Values from experiment

CeC2 (tetragonal, I4/mmm, Z = 2) | measured | unit-cell volume 97.35 Å³
C8H8Cu3Na2O16 (P-1, Z = 1, 293 K, diffraction) | measured | unit-cell volume 435.6 Å³
YIn3 (Pm-3m, 4 atoms per cell, diffraction) | measured | unit-cell volume 97.34 Å³
YbB2 (AlB2 type, P6/mmm, Z = 1) | measured | unit-cell volume 34.14 Å³
Nb (Im-3m, 2 atoms per cell, diffraction) | measured | unit-cell volume 36.14 Å³
ZnCu3H6Cl2O6 (R-3m, hexagonal axes, 54 atoms per cell, diffraction) | measured | unit-cell volume 569.3 Å³
MgLu (CsCl type, Pm-3m, Z = 1) | measured | unit-cell volume 50.65 Å³
C2H3O (P-1, 24 atoms per cell, 296 K, diffraction) | measured | unit-cell volume 211.8 Å³